| formula | space group | case | lab value | method | calculated energy band gap [eV] |
|---|---|---|---|---|---|
| ordered Cs0.875Li0.125Pb | C2/c | - | - | r²SCAN+rVV10 | 0.60 |
| AgAuSnO2 | C2/c | at the lattice parameters of AgAuPbO2 | - | DFT-r2SCAN | 1.28 |
| C2H6N4O2 | P2_1/c | - | - | HSE06+D3 | 4.22 |
| TaNb2Pd | Cmmm | - | - | DFT-r2SCAN | 0.00 |
| SrFeTeO6 | P-31c | - | - | r²SCAN+U | 0.36 |
| Ta2Ru2NiCo3 | C2/m | - | - | DFT-HSE06 | 0.00 |
| Zn3BeSe4 | P-4m2 | - | - | DFT-HSE06 | 2.67 |
| VW3P8 | Cm | - | - | DFT-r2SCAN | 0.00 |
| U2PtSb4 | P-4m2 | - | - | DFT-HSE06 | 0.00 |
| ScSbO4 | Cmmm | - | - | DFT-PBEsol | 1.54 |
| Sr3Rh2Cu | R-3c | - | - | DFT-r2SCAN | 0.00 |
| BiCrO3 | Pnma | - | BiCrO3 (monoclinic distorted perovskite, C2/c): band gap 1.4 eV (powder, soft X-ray emission and absorption) | r²SCAN+U | 2.43 |